Formula; Symmetry; System; Method; Result; measured
C; Fd-3m; +1.6% biaxial strain in the (001) plane; DFT-PBEsol; V/N 5.8 Å³/atom; unstrained C (Fd-3m): volume 5.67 Å³/atom (293 K, diffraction)
L12 ZrAl3; -; -; revTPSS; "DOS within ~0.2 eV of EF 0.439 states/eV per atom; average Fermi velocity 7.510 10⁵ m/s"; -
NiSi2 (nickel silicide); Fm-3m; uniaxially strained by -0.75% along [001]; GFN1-xTB (tight binding); "elastic strain energy 0.060 meV atom⁻¹; uniaxial stress σ (positive in tension) -0.099 GPa"; -
ScPtGa intermetallic; Pnma; -; DFT-r2SCAN; "modulus of rigidity (G) 37 GPa; Young's modulus E 103 GPa"; -
ThMnAsN; P4/nmm; -; r²SCAN+rVV10; V/N 18.7 Å³/atom; -
La5Re2O11 (lanthanum rhenium oxide); P1; -; DFT-r2SCAN; ΔEf -3.09 eV atom⁻¹; -
CdZn2SSe2; I-4m2; -; DFT-PBE; "elastic constant C13 46.87 GPa; elastic constant C33 77.87 GPa; elastic constant C44 30.77 GPa; Poisson's ratio (Voigt–Reuss–Hill average) 0.319; speed of sound (longitudinal, polycrystalline) 4.197 km/s; isotropic aggregate VS 2.164 km/s"; -
LiNbWO6 (lithium niobium tungsten oxide); R3; -; DFT-r2SCAN; V/N 11.7 Å³/atom; LiNbWO6 (P-421m): volume 11.29 Å³/atom (diffraction)